Calculated properties

La₂Ag₂O₂SeS in #99
functional: r²SCAN
averaged LO-phonon energy E_LO: 36 meV

LaSb₅O₁₂ in #166, positive charge carriers (holes)
functional: r²SCAN + spin-orbit coupling
absolute Seebeck coefficient S(T = 600 K) at doping level N = 1e+18 cm⁻³: 779 μV K⁻¹
absolute Seebeck coefficient S(T = 600 K) at doping level N = 1e+19 cm⁻³: 580 μV K⁻¹
absolute Seebeck coefficient S(T = 600 K) at doping level N = 1e+20 cm⁻³: 382 μV K⁻¹
absolute Seebeck coefficient S(T = 600 K) at doping level N = 1e+21 cm⁻³: 186 μV K⁻¹

single-layer HfSe₂ on a Pt(100) electrode
functional: r²SCAN+rVV10
remark: the sheet didn't stay whole
work of separation without relaxation: 2.146 J/m²
vertical separation d_z at the interface: 2.336 Å
contact work function: 5.814 eV
sheet-induced vacuum level shift: -0.667 eV

FeB in Cmcm, -1.2% biaxial strain in the (001) plane
functional: mBEEF
mean atomic volume: 7.8 Å³/atom
expt.: unstrained FeB (Pnma): volume = 8.23 Å³/atom (300 K, diffraction)

AgCu₂PSe₄ in #121, Cuᵢ defect
functional: r²SCAN with HSE06 band edges
remark: further charges may be stable
E(+/-) - E_VBM: 1.03 eV
E_CBM - E(+/-): 0.22 eV

PbSnO₃/KTaₓSb₁₋ₓO₃ (x = 0.75) heterojunction (substrate: NdScO₃(001))
functional: a dielectric-dependent hybrid + spin-orbit coupling
remark: this method failed a lab check: barrier for electrons
conduction band discontinuity ΔE_c (positive if higher in KTa₀.₇₅Sb₀.₂₅O₃): 0.197 eV

Ba₃BAsS₇ in #62
functional: r²SCAN+rVV10
maximum phonon wavenumber: 864 cm^-1
mean phonon frequency: 220 cm^-1
Debye temperature θ_D from the average phonon frequency: 423 K
maximum phonon gap: 347 cm^-1
zero-point vibrational energy: 41.0 meV atom⁻¹
specific heat c_v at 298 K: 0.365 J/(g K)

PbGe(PO4)2 in C2/c
functional: r²SCAN
G-modulus: 49.7 GPa
elastic modulus: 123 GPa
Poisson's ratio: 0.24
mass density: 5.16 g cm⁻³
bulk modulus −V(∂P/∂V): 69.6 GPa
universal anisotropy index A^U: 0.88